Task: estimate the r2SCAN+rVV10 result for a-SiAsTe (atomic ratio Si:As:Te = 27:20:53) (remark: a learned potential made the glass; this method failed its lab check; its conductivities tend to be low).
Answer: AF thermal conductivity at 600 K 0.118 W m-1 K-1

Task: estimate the r2SCAN+U+rVV10 result for Co(OH)2 [C2/m].
Answer: hole density-of-states effective mass 3.9 m0, valence band effective density of states Nv at 300 K 1.9e+20 per cm³ and energy offset ΔE to the next same-spin valence band 0.11 eV

Q: What does r²SCAN give for La2Ir3AgGe4 [P-4m2, no. 115]?
A: The L* value is 73, the colour parameter a* is 4, the CIELAB b* is 7 and the chroma C* is 8.

Q: What does r²SCAN give for MnCoAl2 [P42/mmc, no. 131]?
A: The mean atomic volume is 12.5 Å³/atom.

Measurements on NaBrO3 (P213) find a shear modulus of 16.69 GPa (cubic, single crystal, 300 K, Hill average of single-crystal constants, adiabatic, ultrasonic pulse), a Poisson's ratio of 0.263 (cubic, single crystal, 300 K, Hill average of single-crystal constants, adiabatic, ultrasonic pulse), a C11 of 63.5 GPa (77 K, ultrasonic pulse superposition) and a C12 of 19.1 GPa (cubic, single crystal, 298 K).
Q: What does HSEsol give for NaBrO3 [P213]?
A: The orientation-averaged shear modulus G is 19.1 GPa, the polycrystalline Young's modulus E is 47.7 GPa, the isotropic Poisson's ratio is 0.246, the elastic constant C11 is 59.7 GPa, the elastic constant C12 is 17.1 GPa and the elastic constant C13 is 17.1 GPa.

Task: estimate the r2SCAN+U result for Bi2Ga2Cr2O9 [Pbam].
Answer: highest spin moment in any atom-centred sphere 2.39 μB and ΔE (lowest non-altermagnetic order minus lowest altermagnetic order) -11 meV per magnetic atom

Task: estimate the PET-OMAD-S (machine-learned potential) result for TiTaNbAl [F-43m, no. 216] (same cell size and shape as TiTaMoAl).
Answer: softest optical mode frequency at q = 0 (negative if unstable) 162.0 cm⁻¹

Q: What does Boltzmann equation in the hybrid HSE06, with Pb's mass set to 118.7 give for PbZn2SiN4 [Pmn21, no. 31] (temperature: 300, mass of: Pb, mass: 118.7)?
A: The relative coherence contribution to the lattice thermal conductivity at 300 K (BTE, HSE06, mass of one element modified) is 0.49 %, the relative contribution of four-phonon processes to the scattering of heat-carrying modes at 300 K, from the HSE06 Boltzmann transport equation with the atomic mass of one element modified is 3.8 %, the 50% heat accumulation mean free path Λ50 at 300 K from the Boltzmann transport equation (HSE06, mass substitution on one element) is 390.3 nm, the κ_lat(300 K) along the a axis from the BTE with HSE06 force constants and mass substitution on one element is 33.76 W m-1 K-1, the lattice thermal conductivity along the b axis at 300 K from the Boltzmann transport equation in HSE06 with the atomic mass of one element changed is 26.70 W m-1 K-1 and the c-axis lattice thermal conductivity κl at T = 300 K from Boltzmann transport with the HSE06 hybrid functional and a modified mass for one element is 34.08 W m-1 K-1.

Task: estimate the r²SCAN result for Fe5Ni7 [C2/m].
Answer: 46 component of the elastic stiffness tensor in Voigt notation -7.1 GPa

Task: estimate the r²SCAN result for ScMgZr2 [Pmm2, no. 25].
Answer: number of 3d electrons per scandium atom in filled states 1.9, occupied Sc 3d band center relative to the Fermi level -0.97 eV, number of 4d electrons per zirconium atom in filled states 3.3 and occupied Zr 4d band center relative to the Fermi level -1.17 eV

Q: What does r²SCAN give for Pd2RuTe2 [Ibam, no. 72]?
A: The g(EF) is 0.47 per eV per atom.

Task: estimate the r2SCAN+rVV10 result for AgPuH2Br8 [P-1, no. 2].
Answer: saturation magnetisation μ_0M_s 0.10 T